Within r2SCAN, Ba3Ti3O6(BO3)2 (space group P-62m, no. 189) is found to have an electronic permittivity of 4.59, a lowest optical vibration at Γ of -158 cm⁻¹ and a highest vibration at Γ, with the longitudinal shift of 1375 cm⁻¹. Within PBE, K3LiPt2O6 (space group C2/m) (no spin) is found to have an energy of formation of -1.13 eV/atom. In3GaP4 (space group P-43m, no. 215) was studied in PBE0@PBE, where its computed band gap equals 2.20 eV. As measured, In0.75Ga0.25P (P63mc) has a band gap of 1.6 eV (nanostructure, 10 K, photoluminescence assigned to band-to-band emission). Within PBEsol, RhZr2N2 (space group I4/mmm, no. 139) is found to have a net moment of 0.00 μB/atom. CsCuO2 (space group Cmcm) was studied in r2SCAN, where its density equals 4.32 g/cm³, its energy above competing phases equals -80 meV/atom and its cohesive energy equals 3.71 eV/atom. TiTe3 (space group P21/m) was studied in r2SCAN+rVV10, where its barrier to sliding equals 2.29 meV/Å² and its barrier to sliding, at the harder gap if there are two equals 2.29 meV/Å². cubic CsFeO2 was studied in r2SCAN, where its shear modulus equals 22 GPa and its Young's modulus equals 59 GPa. NaBaHI (space group P4/nmm, no. 129) was studied in r2SCAN+rVV10, where its density equals 3.32 g/cm³, its cohesive energy equals 2.80 eV/atom and its states at Fermi level equals 0.182 per eV per atom. LaVBN (space group P4/nmm, no. 129) was studied in PBEsol (remark: without LO-TO splitting), where its top optical phonon equals 1022 cm-1. FrTlLu2Se4 (space group P-6m2, no. 187) was studied in HSEsol, where its computed band gap equals 2.01 eV. Within r2SCAN, KAcNb2O7 (space group Cmc21) is found to have a density of 6.21 g/cm³, an energy above competing phases of 30 meV/atom and a cohesive energy of 6.47 eV/atom. CaMg2As2 (space group P-3m1, no. 164) was studied in PBEsol, where its lowest optical phonon at the zone centre (negative if imaginary) equals 110.4 cm⁻¹, its mean lattice thermal conductivity at 300 K equals 5.785 W/(m K), its lattice thermal conductivity across the c axis at 300 K equals 6.031 W/(m K), its lattice thermal conductivity along the c axis at 300 K equals 5.293 W/(m K) and its mean lattice thermal conductivity at 300 K with a single isotope of each element equals 5.851 W/(m K). PdSe6Br2 (space group P-1, no. 2) was studied in HSE06, where its computed band gap equals 1.62 eV. Within r2SCAN, (H3O)LiSeO4 (space group P1, no. 1) is found to have a static permittivity of 5.6. AgCuAl2 (space group P4/mmm, no. 123) was studied in EAM (force field) (remark: doubtful: it relaxed to a cell whose proportions differ from the given one's by over 8%), where its bulk modulus equals 121 GPa. Within HSE06, HgAuSBr (space group Pbcm) is found to have a computed band gap of 2.68 eV. Within PET-MAD-S 1.6 (machine-learned potential), Na3As-type Na3P (under biaxial strain of -2% in the (0001) plane) (remark: without LO-TO splitting) is found to have a top optical phonon of 264 cm-1. CsTaF6 (space group R-3) (gap: G0W0) was studied in the Bethe-Salpeter equation (on r2SCAN's bands), where its binding energy of the lowest singlet exciton by the Bethe-Salpeter equation equals 4.030 eV, its height of the first bright exciton above the lowest singlet equals 545 meV, its total oscillator strength of the first bright exciton equals 0.25 per nm³, its best-polarised oscillator strength of the first bright exciton equals 0.4 per nm³ and its height of the lowest singlet exciton above the lowest triplet equals 420.2 meV. Ge(NH2)2 (space group P2_1, no. 4) was studied in r2SCAN+rVV10, where its net moment equals 0.00 μB/atom. BeTaSi (space group P6_3/mmc, no. 194) was studied in LDA, where its volume equals 12.3 Å³/atom. Within r2SCAN, KAu3Cd2 (space group P6/mmm) is found to have a density of 10.29 g/cm³, a cohesive energy of 2.47 eV/atom and a states at Fermi level of 0.39 per eV per atom. Within r2SCAN, SrCa2Pt (space group Cmcm, no. 63) is found to have a net moment of 0.00 μB/atom. BeCr2Se4 (space group Fd-3m, no. 227) was studied in r2SCAN, where its spin polarisation of a current along its best direction equals 0.0 %, its largest altermagnetic splitting equals 0.00 eV, its mean altermagnetic splitting equals 0.000 eV and its lead of the best altermagnetic order over the best other equals -17.1 meV per magnetic atom. BaMg4 (space group I4/mmm, no. 139) was studied in RPBE, where its energy of formation equals 0.01 eV/atom. Cd4TeSSe2 (space group P3m1) (2 + 2 superlattice) was studied in PET-OMat-S (machine-learned potential), where its volume equals 30.4 Å³/atom. Within LDA, Pt4TeS3 (space group I-42m, no. 121) (remark: doubtful: the gap is so narrow that the bands may be inverted) is found to have a mean electron mass of 0.88 m_e. Within PBEsol, CrB-type ScSi is found to have an energy of formation of -0.91 eV/atom. Within PBEsol, quasi-harmonic to first order, Al3B4N (space group Cm, no. 8) is found to have a mean linear thermal expansion at 300 K by PBEsol of 5.5 10⁻⁶/K, a mean linear thermal expansion from 300 to 1000 K by PBEsol of 8.0 10⁻⁶/K and a mean Grüneisen parameter at 300 K by PBEsol of 1.05. Within r2SCAN, of the electrons alone, at long wavelengths, Lu6(BO3)4(CO3)2(C2O4) (space group P2_1/c, no. 14) is found to have a refractive index of 1.711 and a birefringence of 0.054. A two-dimensional structure of Sb2SSeTe (space group R3m, no. 160) (2-layer stack) was studied in r2SCAN+D3(BJ), where its cleavage energy equals 0.41 J/m2. Rb2AuBi (space group Cmcm) was studied in HSE06, where its computed least direct gap equals 1.47 eV. NaLi2Sb (space group Fm-3m, no. 225) was studied in r2SCAN, where its mean electron mass equals 0.28 m_e.